Computed values

## O3-ScNaO2, +3% biaxial strain in (0001), no Poisson relaxation
PBEsol results
lowest optical phonon at the zone centre (negative if imaginary): 146.4 cm⁻¹
mean electronic relative permittivity: 3.894
long-wavelength refractive index (mean over directions): 1.973
birefringence (extraordinary less ordinary index): -0.300

## Föppl-structure lithium peroxide, under 3 GPa pressure
PBEsol results
lowest optical phonon at the zone centre (negative if imaginary): 142.2 cm⁻¹
mean lattice thermal conductivity at 300 K: 7.927 W/(m K)
lattice thermal conductivity across the c axis at 300 K: 8.804 W/(m K)
lattice thermal conductivity along the c axis at 300 K: 6.173 W/(m K)
mean lattice thermal conductivity at 300 K with a single isotope of each element: 8.012 W/(m K)

## hexagonal Au-Ag-Sn compound Au2AgSn [P-6m2]
SevenNet-l3i5 (machine-learned potential) results
lowest optical phonon at the zone centre (negative if imaginary): 34.26 cm⁻¹

## antifluorite magnesium stannide, biaxial ε_∥ = +2%, (001) plane
PET-OMat-S (machine-learned potential) results
lowest optical phonon at the zone centre (negative if imaginary): 167.2 cm⁻¹

## cubic lead chloride [Fm-3m]
PET-OMAD-S (machine-learned potential) results
lowest optical phonon at the zone centre (negative if imaginary): 75.43 cm⁻¹

## SnSSe [C2/m]
LDA results
lowest optical phonon at the zone centre (negative if imaginary): 64.64 cm⁻¹

## alpha-GeTe [R3m]
PBEsol results
lowest optical phonon at the zone centre (negative if imaginary): 77.69 cm⁻¹
mean lattice thermal conductivity at 300 K: 4.185 W/(m K)
lattice thermal conductivity across the c axis at 300 K: 4.494 W/(m K)
lattice thermal conductivity along the c axis at 300 K: 3.567 W/(m K)
mean lattice thermal conductivity at 300 K with a single isotope of each element: 4.276 W/(m K)
experiment: thermal conductivity 8 W/(m K) (rhombohedral, 300 K, total, p-type with high carrier concentration), thermal conductivity 5.9 W/(m K), thermal conductivity 1.75 W/(m K) (polycrystal, 295 K, less the electrons' part, laser flash)

## rock-salt TiC [Fm-3m], +2.25% shear strain between [110] and [001]
GFN1-xTB (tight binding) results
lowest optical phonon at the zone centre (negative if imaginary): 374.2 cm⁻¹

## hexagonal close-packed rhenium, biaxial ε_∥ = +2.4%, (0001) plane
EAM (force field) results
lowest optical phonon at the zone centre (negative if imaginary): 134.1 cm⁻¹

## wurtzite beryllium oxide
PBEsol results
lowest optical phonon at the zone centre (negative if imaginary): 323.8 cm⁻¹
mean lattice thermal conductivity at 300 K: 361.0 W/(m K)
lattice thermal conductivity across the c axis at 300 K: 361.5 W/(m K)
lattice thermal conductivity along the c axis at 300 K: 359.9 W/(m K)
mean lattice thermal conductivity at 300 K with a single isotope of each element: 368.4 W/(m K)
experiment: thermal conductivity 250 W/(m K) (substrate), thermal conductivity 370 W/(m K) (bromellite, in the basal plane), thermal conductivity 2.2 W/(cm K) (ceramic, 99.5% BeO)

## rhombohedral LiAsCl6 [R-3]
LDA results
lowest optical phonon at the zone centre (negative if imaginary): 91.94 cm⁻¹

## orthorhombic AlGa2As2Sb [Imm2], -0.75% uniaxial strain parallel to [100]
PET-OMAD-S (machine-learned potential) results
lowest optical phonon at the zone centre (negative if imaginary): 63.11 cm⁻¹

## half-Heusler NiYSb, under 1.5 GPa pressure
PBEsol results
lowest optical phonon at the zone centre (negative if imaginary): 178.1 cm⁻¹
mean electronic relative permittivity: 18.11
mean lattice thermal conductivity at 300 K: 10.42 W/(m K)
mean lattice thermal conductivity at 300 K with a single isotope of each element: 10.72 W/(m K)
long-wavelength refractive index (mean over directions): 4.256
birefringence (extraordinary less ordinary index): 0.000
experiment: NiYSb (F-43m) at ambient pressure: thermal conductivity 2.3 W/(m K) (300 K, lattice part)

## tetragonal Al2GaSb2As [I-4m2]
PET-MAD-S 1.6 (machine-learned potential) results
lowest optical phonon at the zone centre (negative if imaginary): 63.89 cm⁻¹
mean lattice thermal conductivity at 300 K: 25.85 W/(m K)
lattice thermal conductivity across the c axis at 300 K: 28.25 W/(m K)
mean lattice thermal conductivity at 300 K with a single isotope of each element: 26.29 W/(m K)

## trigonal Ni-Cu-Al compound NiCuAl3 [P3m1]
PBEsol results
lowest optical phonon at the zone centre (negative if imaginary): 166.5 cm⁻¹
resistivity from phonons at 300 K (in the basal plane): 4.491 μΩ cm
resistivity from phonons at 300 K (along c): 6.093 μΩ cm
electron-phonon coupling constant λ: 0.146
electrons' mean free path at 300 K: 30.52 nm

## HfMoSi [P3m1]
r2SCAN results
lowest optical phonon at the zone centre (negative if imaginary): 125.0 cm⁻¹

## tetragonal ordered Zr0.5Ti0.5N [P4/mmm], -2.4% biaxial strain in (001), no Poisson relaxation
PBEsol results
lowest optical phonon at the zone centre (negative if imaginary): 237.0 cm⁻¹

## tetragonal AlGa2PSb2 [I-4m2]
PBEsol results
lowest optical phonon at the zone centre (negative if imaginary): 53.03 cm⁻¹
mean lattice thermal conductivity at 300 K: 16.29 W/(m K)
lattice thermal conductivity across the c axis at 300 K: 18.74 W/(m K)
mean lattice thermal conductivity at 300 K with a single isotope of each element: 16.61 W/(m K)

## hexagonal barium lead phosphide (BaPbP) [P-6m2]
PBEsol results
lowest optical phonon at the zone centre (negative if imaginary): 62.30 cm⁻¹

## hexagonal Nb2VCN2 [P-6m2]
SevenNet-l3i5 (machine-learned potential) results
lowest optical phonon at the zone centre (negative if imaginary): -94.52 cm⁻¹

## tetragonal indium aluminum nitride (In2AlN3) [I-4m2], +1.2% uniaxial strain parallel to [001]
PBEsol results
lowest optical phonon at the zone centre (negative if imaginary): 101.2 cm⁻¹
mean lattice thermal conductivity at 300 K: 70.48 W/(m K)
lattice thermal conductivity across the c axis at 300 K: 81.85 W/(m K)
mean lattice thermal conductivity at 300 K with a single isotope of each element: 71.06 W/(m K)

## tetragonal hafnium vanadium nitride (HfV3N4) [P4/mmm]
SevenNet-0 (machine-learned potential) results
lowest optical phonon at the zone centre (negative if imaginary): -216.2 cm⁻¹

## antiperovskite Sr3NSb, under 2 GPa pressure
PBEsol results
lowest optical phonon at the zone centre (negative if imaginary): 76.95 cm⁻¹

## rhombohedral magnesium germanium nitride [R-3m]
PET-OMat-S (machine-learned potential) results
lowest optical phonon at the zone centre (negative if imaginary): 204.1 cm⁻¹
mean lattice thermal conductivity at 300 K: 16.54 W/(m K)
lattice thermal conductivity across the c axis at 300 K: 17.94 W/(m K)
lattice thermal conductivity along the c axis at 300 K: 13.73 W/(m K)
mean lattice thermal conductivity at 300 K with a single isotope of each element: 17.32 W/(m K)